DFT results

Compound & Space group & Case & Method & Volume [Å³ per atom] & measured \\
\hline
Pt3Ni3GeSi2 & I-4m2 & at 4 GPa & MACE-MPA-0 (machine-learned potential) & 14.3 & - \\
Al$_3$PBiSb & P3m1 & - & HSE06 & 27.0 & - \\
NaCdAs & Pnma & - & r2SCAN & 22.6 & volume = 22.71 Å³/atom (diffraction) \\
CoScF5 & C2/c & - & r2SCAN+U & 13.5 & - \\
Ba2In2O5 & Ima2 & +0.5% biaxial strain in the (001) plane & r2SCAN & 17.2 & unstrained Ba2In2O5 (Ima2): volume = 16.97 Å³/atom (diffraction) \\
W$_{24}$HfO$_{50}$ & P3 & - & r2SCAN+U & 10.9 & - \\
TaTi & Pmma & 2 + 2 superlattice & r2SCAN & 17.8 & - \\
CrRuGa & P3m1 & - & MACE-MPA-0 (machine-learned potential) & 13.6 & - \\
Al$_2$Nb & Pmmn & - & optPBE-vdW & 17.3 & - \\
SnRuNbLi & F-43m & - & r2SCAN & 15.7 & - \\
GaCuPt$_2$ & Fmmm & - & PBEsol & 13.8 & - \\
MnNb$_4$ & I4/m & - & r2SCAN & 16.5 & - \\
CdAu$_3$ & Pm-3m & - & r2SCAN & 18.0 & CdAu3 (P4/mmm): volume = 17.46 Å³/atom (diffraction) \\
Ti$_2$TaNbO$_8$ & C222 & - & PBEsol & 12.1 & - \\
La$_4$SSe$_5$ & Immm & - & PET-OMAD-S (machine-learned potential) & 30.8 & - \\
NbBiBa$_2$O$_6$ & C2/m & - & MACE-MPA-0 (machine-learned potential) & 16.4 & - \\